Nitrogen (N) has no positive electron affinity: its atomic anion is unbound. The element scandium (Sc) has an electron affinity of 0.18 eV. The electron affinity of sulfur (S) is 2.08 eV. Krypton (Kr) has no positive electron affinity: its atomic anion is unbound. The electron affinity of beryllium (Be) is not positive, as its atom forms no stable anion. Platinum (Pt) has an electron affinity of 2.13 eV.